DFT results

[r2SCAN+rVV10] α-Al (100)/rhombohedral B (11-20) junction: smallest cross-interface atomic separation = 2.11 Å, interface dipole = 0.832 eV
[DFT (r2SCAN)] Ag6SrO4 [Pnna, No. 52], at 300 K: phononic part of the thermal conductivity for heat flow along the crystallographic a axis = 0.61 W m-1 K-1, lattice thermal conductivity along [010] = 0.65 W m-1 K-1, LTC along the c-axis = 0.70 W m-1 K-1
[hybrid DFT (HSE06)] CsVO8N2 [P2_12_12_1, No. 19]: theoretical lowest direct bandgap = 3.16 eV, theoretical E_g (with SOC) = 3.16 eV
[r2SCAN+rVV10] cubic MgAl2O4 (110)/cubic SrF2 (110) junction: work of separation = 1.05 J m⁻², smallest cross-interface atomic separation = 1.80 Å, interface dipole = 1.34 eV
[DFT-PBEsol] Al3Ru4Mo [I4/mmm, No. 139]: heat of formation = -0.54 eV atom⁻¹
[DFT (r2SCAN)] InIr6Zr5 [Immm, No. 71]: optical dielectric constant (real part, 633 nm) = 1.9, imaginary permittivity ε″ at 633 nm = 24
[DFT (r2SCAN)] In2S3 [I41/amd]: volume = 24.1 A^3/atom [measured: volume 23.49 Å³/atom (293 K, diffraction)]
[DFT (r2SCAN)] Pt4Pd3Cr [I4/mmm, No. 139]: colour parameter L* = 88, CIE a* = 0.00, b* = 4, CIELAB chroma = 4